Simulation summary

Na3VSe4 (space group I-43m) by PBEsol => mean electron effective mass 0.62 m_e
monoclinic Li2CO3 by PBE0@PBE => calculated band gap 8.04 eV; vs experiment: optical gap 7.5 eV (roughly, between 7.1 and 7.6 eV by the onset's assumed shape, at 295 K, by reflection electron energy loss spectroscopy)
rock salt KBr (space group Fm-3m, No. 225) by r2SCAN => volume 36.1 Å³/atom; vs experiment: volume 35.94 Å³/atom (diffraction)
NiWO4 (space group P21/c, No. 14) by r2SCAN+U => density 7.77 g/cm³
TlPbTe2Cl2 (space group P4mm, No. 99) by r2SCAN+rVV10, for its lowest face => surface energy 0.24 J/m², work function 4.26 eV
Y7ScO12 (space group I212121) by HSE06 => calculated band gap 5.69 eV
B2 ScRu by AM05 => elastic Debye temperature 364.1 K
CrOCl (space group Pmmn), compare: mixture by RPBE => volume in RPBE 19.86 Å³ per atom, formation energy in RPBE -1.521 eV per atom, largest moment on an atom in RPBE 2.46 μB; vs experiment: formation enthalpy -139 kcal/mol
AgBiPCl (space group R3m, No. 160), 2D slab, 1 monolayer by rev-vdW-DF2 => cleavage energy 0.81 J/m2
Rb2(N3)Br (space group P4/mbm) by HSE06 => calculated least direct gap 5.23 eV
Pb3Hf2TiO9 (space group P3m1) by SevenNet-0 (machine-learned potential) => volume 14.0 Å³/atom
ScZr2O5Br (space group Pmmn, No. 59) by G0W0 from r2SCAN => least direct gap by G0W0 from r2SCAN 5.48 eV, excess of the least direct gap over the band gap by G0W0 from r2SCAN 0.21 eV